B2PAs (space group P-4m2), at 8 GPa / HSE06 / calculated band gap: 1.74 eV
rhombohedral CdZn4SeTe4 (space group R3m), (10-10) plane strained biaxially by +2.4%, remaining dimensions unchanged / HSE06 / calculated band gap: 1.08 eV
monoclinic Nb2O5 (space group P21/m) / GW (G0W0 from r2SCAN) / calculated band gap: 4.43 eV; vs measured: Nb2O5 (amorphous): band gap 3.4 eV
Ba0.5Ca1.5CuO3 (space group Immm), random alloy / HSE06 / calculated band gap: 3.03 eV
tetragonal Y3LiCu2 (space group P4/mmm) / HSE12 / calculated band gap: 0.00 eV
orthorhombic LuAuOSe (space group Cmme) / HSE03 / calculated band gap: 0.99 eV
monoclinic CdZn3S4 (010) (space group Cm), 5.8 Å thick film / r2SCAN / calculated band gap: 2.93 eV; vs measured: Cd0.25Zn0.75S (alloy, P63mc): band gap 3.2 eV (film, optical absorption)
monoclinic Ba4Bi2S (001) (space group C2/m), 8.4 Å thick film / r2SCAN / calculated band gap: 0.81 eV
cubic Mo (space group Im-3m), uniaxial strain ε = -3% along [001] / PBEsol / calculated band gap: 0.00 eV; vs measured: unstrained Mo (Im-3m): band gap 0 eV (a metal, no gap)
monoclinic NaNi(SO4)F (space group C2/c) / r2SCAN+U / calculated band gap: 4.52 eV
tetragonal Co9ZnGa2 (space group P4/mmm), under an applied pressure of 12 GPa / r2SCAN / calculated band gap: 0.00 eV
trigonal NaBaCuF6 (space group P312) / r2SCAN / calculated band gap: 2.26 eV
rhombohedral NaLiV2Mo2O12 (space group R3) / HSE06 / calculated band gap: 3.62 eV
monoclinic Ag3PuCl2F6 (space group C2/m) / r2SCAN+U / calculated band gap: 0.00 eV
cubic Rb2MnBr6 (space group Fm-3m) / HSE06 / calculated band gap: 1.11 eV
monoclinic AlGa2P2Sb (space group Cm) / HSE06 / calculated band gap: 1.46 eV